Calculations on Y$_{3}$Pd$_{12}$Ga (P4/mmm) with r2SCAN meta-GGA yield a reflectivity for light of wavelength 450 nm of 56 %, a reflectivity for light of wavelength 550 nm of 52 %, a reflectivity for light of wavelength 633 nm of 50 % and a reflectivity for light of wavelength 650 nm of 49 %.
Experiment gives Ho2O3 (Ia-3) a shear modulus of 65.64 GPa (Mn2O3 type, polycrystal, 298 K, resonance), a Young's modulus of 175 GPa (powder, sonic resonance), a Poisson's ratio of 0.29 (ceramic, 298 K, extrapolated to zero porosity), a density of 8.41 g/cm³ and a bulk modulus of 155 GPa (powder, equation of state). Calculations on cubic holmium oxide with r2SCAN meta-GGA yield a modulus of rigidity (G) of 70.0 GPa, an elastic modulus of 183 GPa, a Poisson coefficient of 0.31, a density ρ of 8.61 g/cm³, a bulk modulus −V(∂P/∂V) of 159 GPa and a universal anisotropy index A^U of 0.12.
With HSE06 hybrid DFT, we obtain for VIr (P4/mmm) (in the unit cell of VCu) a Θ$_{D}$ (elastic) of 343.4 K.
With BEEF-vdW, we obtain for BaMg$_{3}$Te$_{4}$ (P6$_{3}$/mmc) an average volume per atom of 30.8 Å³/atom.